DFT results

ilmenite ZnSnO3 by HSE06 hybrid DFT => theoretical lowest direct bandgap 3.50 eV, theoretical fundamental gap including spin–orbit effects 3.43 eV, crystallographic density Dx 6.75 g/cm³, energy relative to the most stable decomposition products 60 meV per atom; vs measured: optical gap 3.7 eV (at an unstated temperature, by optical absorption)
LaCr3Ti4O12 [Im-3] by r²SCAN+U => position of the reflectivity dip 470 nm, reflectance at the dip 14 %
Os2VGe [Fm-3m] by r²SCAN+rVV10 => total magnetic moment per atom 0.3 Bohr magnetons per atom
Fe2CoPt8 [C2/m] by r2SCAN meta-GGA => density of states at the Fermi level with spin-orbit coupling 0.72 per eV per atom, cohesive energy including spin-orbit coupling 5.19 eV/atom
Mg2AlSi2 [P4/mbm] by r2SCAN meta-GGA => Fermi-level DOS projected onto Al 3p orbitals (per eV per Al atom) 0.24, Fermi-level DOS projected onto Si 3p orbitals (per eV per Si atom) 0.30
Sr2NF [Fd-3m], strontium vacancy (V_Sr) by r²SCAN with HSE06 band edges => transition level ε(+/-) measured from the VBM 1.16 eV, transition level ε(+/-) measured down from the CBM 1.28 eV, transition level ε(-/2-) measured from the VBM 1.29 eV, transition level ε(-/2-) measured down from the CBM 1.16 eV
tetragonal LiYF4(001) slab, 5.3 Å film by MGGAC => surface electron affinity 1.3 eV
Pd3C2 [P-31m] by r2SCAN meta-GGA => atomic volume 13 Å³/atom
AlPu3S6 [Cmc2_1] by r2SCAN meta-GGA => largest sphere-integrated spin magnetic moment 4.73 Bohr magnetons, min E(other magnetic orders) − min E(altermagnetic orders) -11 meV per magnetic atom
Cu4S2Cl5 [P-1] by HSE06 hybrid DFT => largest unsigned sphere-projected magnetic moment among copper sites 0.60 Bohr magnetons, largest unsigned sphere-projected magnetic moment among chlorine sites 0.14 Bohr magnetons, largest unsigned sphere-projected magnetic moment among sulfur sites 0.12 Bohr magnetons
VGe2 [I4/mmm] by HSE06 hybrid DFT => min. optical phonon freq. at Γ (imag. as negative) 169.5 cm⁻¹
Lu2Si2O7(001) slab [P4_32_12], outermost layer half a layer of Lu2Si2O2, subsurface O, O, O, O, O, Lu2Si2O2, O, O, O, O, O, Lu2Si2O2, O, O, O, O, O and Lu2Si2O2, from the bulk band edges by r2SCAN meta-GGA => surface electron affinity 0.6 eV
ordered AlP0.5As0.5(100) slab [Pca2_1], 6.8 Å film by HSE06 hybrid DFT => surface electron affinity 3.7 eV
Li3LaPo3 [R-3] by r²SCAN+rVV10 => first-neighbor distance r(Li–Po) 2.86 Å, first-neighbor distance r(La–Po) 3.29 Å
CsErZnSe3 [Cmcm], erbium-on-zinc antisite defect (Er_Zn), in the growth that favours it most by r²SCAN+rVV10 with HSE06 band edges (remark: further charges may be stable) => formation energy (charge +1, Fermi level at VBM) -0.04 eV, formation energy (charge -1, Fermi level at VBM) 5.47 eV
TaRuS4 [Pmn21] by r²SCAN+rVV10 => Fermi-level DOS projected onto Ru 4d orbitals (per eV per Ru atom) 0.28, Fermi-level DOS projected onto Ta 5d orbitals (per eV per Ta atom) 0.10, Fermi-level DOS projected onto S 3p orbitals (per eV per S atom) 0.16
ordered Hg0.5Cd0.5Te [Cm] by r²SCAN+rVV10 => electron band mass 0.04 mₑ
Cu2Nb3S6 [P3m1] by r²SCAN+rVV10 => plasma frequency 2.10 eV, RMS Fermi velocity 2.80 ×10⁵ m/s, figure of merit ρ0λ 33.9 ×10⁻¹⁶ Ω m², smallest intraband plasma frequency 0.21 eV, plasma frequency along the direction where it is highest 2.56 eV, electrical resistivity times electron mean free path (ρ·λ) for transport along the best axis 22.7 ×10⁻¹⁶ Ω m²
Ca3Al2N4 [Pnna], at 600 K by r2SCAN meta-GGA => upper cut-off frequency enclosing 50% of the integrated spectral thermal conductivity κ(ω) for 100 nm grains 105 cm⁻¹, upper cut-off frequency enclosing 90% of the integrated spectral thermal conductivity κ(ω) for 100 nm grains 488 cm⁻¹
BeSeO3·H2O [P2_12_12_1], nitrogen-on-oxygen substitution (N_O), site 4a at 0.09 0.09 0.08 by r²SCAN with HSE06 band edges => number of unpaired electrons per defect of charge +1 0.00, number of unpaired electrons per defect of charge 0 1, number of unpaired electrons per defect of charge -1 0.00
Sr2Cu2TeSeF2 [P4mm] by r2SCAN meta-GGA => first-neighbor distance r(Sr–F) 2.48 Å, first-neighbor distance r(Cu–Se) 2.53 Å, first-neighbor distance r(Cu–Te) 2.65 Å
PbBiO2Cl [Cmcm] by MS2 => lattice parameter a 5.630 Å, length of lattice vector b 12.319 Å, unit-cell parameter c 5.581 Å; vs measured: a = 5.627, b = 12.425, c = 5.575 Å (diffraction, on the paper's own axes)
cubic CdIn2S4(311) slab by r²SCAN+rVV10 => surface energy 0.7 J m-2
PuGe [Pnma] by DFT (PBEsol) => theoretical E_gap 0.0 eV
ScPtPdZn [I-4m2] by r2SCAN meta-GGA => atomic volume 16 Å³/atom
Na2SrMgBi2 [Pmc2_1] by HSE06 hybrid DFT => theoretical lowest direct bandgap 0.47 eV, theoretical fundamental gap including spin–orbit effects 0.00 eV
Na2TaNbN4 [P2/m] by r²SCAN shifted to the HSE06 gap => theoretical absorption onset relative to the band gap 0.19 eV, direct absorption edge (α = 10 μm⁻¹) 2.52 eV, 589 nm absorption coefficient due to k-conserving transitions 0.70 per μm, ideal solar cell efficiency for a 0.5 μm thick absorber with direct absorption only 18.5 %
K3AuO(110)/SiC(110) (F-43m) by r²SCAN+rVV10 with HSE06 band edges => VBM of the film relative to the substrate -0.65 eV, CBM of the film relative to the substrate -1.47 eV
Ca6ZrSe8 [Fm-3m], -2.4% biaxial strain in the (111) plane by PET-OMat-S (machine-learned potential) => elastic strain energy 8.331 meV per atom, direction-averaged in-plane stress σip (positive for tension) -2.069 GPa
Zr8C3Sb2N3 [P-3m1] by r2SCAN meta-GGA => reflectance at a wavelength of 450 nm 44 %, reflectance at a wavelength of 550 nm 57 %, reflectance at a wavelength of 633 nm 62 %, reflectance at a wavelength of 650 nm 62 %
TiO2-II [Pbcn], C on O's site by HSE06 hybrid DFT (remark: further charges may be stable) => transition level ε(4+/2+) measured from the VBM 3.03 eV, transition level ε(4+/2+) measured down from the CBM 1.16 eV, transition level ε(2+/0) measured from the VBM 3.04 eV, transition level ε(2+/0) measured down from the CBM 1.15 eV, transition level ε(0/2-) measured from the VBM 3.07 eV, transition level ε(0/2-) measured down from the CBM 1.12 eV
Ca5Y2O8 [C2/m] by HSE06 hybrid DFT => theoretical lowest direct bandgap 5.57 eV